DFT results

AlB2-type ZrB2 [P6/mmm] was studied in PBEsol, where its density of states within about 0.4 eV of the Fermi energy equals 0.093 states/eV per atom, its Hill-averaged shear modulus G_H equals 240.6 GPa, its E_VRH equals 546.7 GPa, its elastic stiffness constant C11 equals 584.6 GPa, its elastic stiffness constant C12 equals 59.01 GPa and its elastic stiffness constant C13 equals 130.5 GPa. Measurements on ZrB2 (P6/mmm) find a shear modulus of 220 GPa (ceramic, >95% dense), a Young's modulus of 489 GPa (AlB2 type (C32), ceramic, 99.8% dense), a C11 of 568 GPa (hexagonal), a C12 of 56.9 GPa (single crystal, 300 K) and a C13 of 121 GPa (hexagonal).